## YRhIr2B (space group No. 123)
DFT (r2SCAN) results
nearest-neighbour Ir–B distance: 2.09 angstrom
nearest-neighbour Rh–B distance: 2.11 angstrom
nearest-neighbour Y–Rh distance: 2.95 angstrom

## Hf4Bi2SbAs (space group No. 164)
DFT (r2SCAN) results
plasma energy: 2.37 eV
Fermi velocity vF (rms): 4.09 ×10⁵ m/s
ρ0 × λ: 39.0 ×10⁻¹⁶ Ω m²
lowest free-carrier plasma energy: 1.98 eV
maximum plasma energy ħω_p: 2.55 eV
product of bulk resistivity and mean free path (ρ0λ) along the optimal axis: 33.9 ×10⁻¹⁶ Ω m²

## Mg3RuPd2In3 (space group P-62m), 99Ru Mössbauer spectrum
DFT (r2SCAN) results
δ(Ru) relative to metallic Ru: -0.56 mm/s
Ru quadrupole coupling constant: 0.05 mm/s
Vzz(Ru): 0.68 ×10²¹ V/m²
(Vxx − Vyy)/Vzz at the Ru site: 0.00

## Cu2BN (space group No. 160)
G₀W₀@r²SCAN results
τe at 2 eV (G₀W₀): 5.3 fs
electron IMFP at 2 eV (G0W0): 4.5 nm
electron IMFP at 5 eV (G0W0): 1.4 nm
τh at 2 eV (G₀W₀): 23.3 fs
G0W0 hole inelastic mean free path at 2 eV: 2.9 nm

## MnZnSb (space group No. 11)
DFT (r2SCAN) results
elastic tensor component C44: 39.8 GPa
elastic tensor component C55: 45.6 GPa
elastic tensor component C66: 26.9 GPa
elastic tensor component C15: 5.5 GPa
elastic tensor component C25: -1.4 GPa
elastic tensor component C35: 4.0 GPa

## a-Co–Al–Ga–Zr (56 at.% Co, 19 at.% Al, 14 at.% Ga and 11 at.% Zr)
DFT (r2SCAN) results
remark: a learned potential made the glass
mass density (ρ): 7.28 g/cc

## Sr3GaSb (space group No. 12)
r²SCAN+rVV10 results
5p-projected electron count per Sb site in the occupied bands: 4.9
barycentre of the filled part of the Sb 5p band referenced to the Fermi energy: -1.88 eV

## Eu2SnBr6 (space group No. 166)
hybrid DFT (HSE06) results
computed smallest direct gap: 1.71 eV

## NbVAu (space group No. 8)
DFT (r2SCAN) results
mean atomic volume: 16.3 Å³ per atom

## CaYPt2Ga (space group No. 44)
MACE-MPA-0 (machine-learned potential) results
formation energy from the elements: -1.03 eV/atom

## LiNbO3-type NiPbO3
PET-OMat-S (machine-learned potential) results
remark: doubtful: it relaxed to a cell whose proportions differ from the given one's by over 8%
lowest q = 0 optical phonon frequency ν_opt (minus sign if imaginary): 115.3 1/cm

## (NH4)2SO4 (space group No. 62)
hybrid DFT (HSE06) results
computed bandgap energy: 7.15 eV

## K2SeS (space group No. 186), +4.5% isotropic strain within the (0001) plane
WC results
computed bandgap energy: 1.26 eV

## ZnSb2 (space group No. 14), temperature: 900, bands: hse06, carriers: electrons, doping: 19
r²SCAN's bands fitted to HSE06's (with spin-orbit coupling) results
bandgap of the input band structure (HSE06 with SOC): 0.79 eV

## TeSeO4 (space group Ima2), Ga on Te's site
the study of a defect (r²SCAN, against HSE06's band edges) results
mid-gap defect formation energy in the most favourable chemical-potential limit: 0.57 eV

## Hf3B3C (space group No. 63)
DFT (PBEsol) results
G: 188 GPa
Young's modulus: 446 GPa

## ScHf4Ru5 (space group P4/mmm)
DFT (r2SCAN) results
absorptive part of the interband relative permittivity at 0.5 eV: 21
absorptive part of the interband relative permittivity at 0.75 eV: 14
absorptive part of the interband relative permittivity at 1 eV: 12
absorptive part of the interband relative permittivity at 1.25 eV: 18
absorptive part of the interband relative permittivity at 1.5 eV: 24
absorptive part of the interband relative permittivity at 2 eV: 23

## RuIn3 (space group No. 136), +1.5% isotropic strain within the (110) plane
hybrid DFT (HSE06) results
cell parameter a: 7.028 angstrom
lattice parameter c: 7.375 angstrom
calculated density: 8.127 g/cc
mean nearest-neighbour distance: 2.679 angstrom
minimum first-shell distance around In: 2.631 angstrom
longest In–X distance (X = first-shell neighbor): 2.797 angstrom
measured: unstrained RuIn3 (P42/mnm): a = 6.995, c = 7.236 Å (powder X-ray diffraction)

## Ti2MoC2O (space group No. 194)
DFT (PBEsol) results
calculated density: 6.55 g/cc
decomposition energy (negative if stable): 116 meV/atom
density of states at the Fermi level: 0.52 per eV per atom

## Ca2Zn2P3 (space group No. 12)
HSE06 with spin–orbit coupling results
thermopower S (undoped, best-conducting direction, 600 K): 23 μV K⁻¹
thermopower S (undoped, best-conducting direction, 900 K): 14 μV K⁻¹
thermopower S at 600 K (undoped, direction of second-highest electrical conductivity): 115 μV K⁻¹
thermopower S at 900 K (undoped, direction of second-highest electrical conductivity): 76 μV K⁻¹
intrinsic S at T = 600 K along the principal axis with the smallest σ: -352 μV K⁻¹
intrinsic S at T = 900 K along the principal axis with the smallest σ: -280 μV K⁻¹

## Ag3PSe4 (space group No. 121)
r²SCAN+rVV10 results
computed smallest direct gap: 0.74 eV

## Nb2BeGe (space group No. 38)
DFT (r2SCAN) results
bulk modulus B0: 185 GPa

## rhombohedral perovskite PrNiO3
DFT (r2SCAN) results
calculated density: 7.42 g/cc
decomposition energy (negative if stable): -107 meV/atom
density of states at the Fermi level: 0.11 per eV per atom

## Ca3Y4O9 (space group R32)
hybrid DFT (HSE06) results
computed smallest direct gap: 5.39 eV

## CaPdGa5 (space group No. 123)
DFT (r2SCAN) results
optical reflectivity R at 450 nm: 65 %
optical reflectivity R at 550 nm: 73 %
optical reflectivity R at 633 nm: 70 %
optical reflectivity R at 650 nm: 69 %

## Sc5CoAg4 (space group P4/mmm), (110) surface, 9.2 Å film
DFT (LDA) results
work function Φ: 3.26 eV

## Rb4P2S6·6H2O (space group No. 14)
DFT (r2SCAN) results
G: 9.1 GPa
Young's modulus: 23.1 GPa
Poisson coefficient: 0.28
calculated density: 2.41 g/cc
hydrostatic bulk modulus: 17.1 GPa
A^U: 0.13

## MnFeBr4 (space group C2/m)
r²SCAN+U+rVV10 results
Vzz(Mn): 0.26 ×10²¹ V/m²
(Vxx − Vyy)/Vzz at the Mn site: 0.49
Mn NQCC (absolute value): 2.10 MHz
highest nuclear quadrupole resonance frequency of manganese: 0.603 MHz
Vzz(Fe): 20.4 ×10²¹ V/m²
(Vxx − Vyy)/Vzz at the Fe site: 0.07

## La3CoZn (space group P21/m), (10-2) surface
DFT (r2SCAN) results
surface energy γ: 0.71 J/m2

## Mn2Ti3O8 (space group No. 12)
r²SCAN+U results
total magnetic moment per atom: 0.00 μB/atom

## CrIr3 (space group P63/mmc)
SevenNet-0 (machine-learned potential) results
elastic stiffness coefficient c44: 65.66 GPa
Poisson's ratio (Hill): 0.383
polycrystalline longitudinal elastic wave velocity vl: 4.644 km/s
vt (polycrystal): 2.020 km/s
θD from elastic constants: 282.8 K

## Ca6Pt5Ag (space group No. 65)
DFT (r2SCAN) results
G: 31.2 GPa
Young's modulus: 81.9 GPa
Poisson coefficient: 0.31
calculated density: 8.57 g/cc
hydrostatic bulk modulus: 72.0 GPa
A^U: 0.09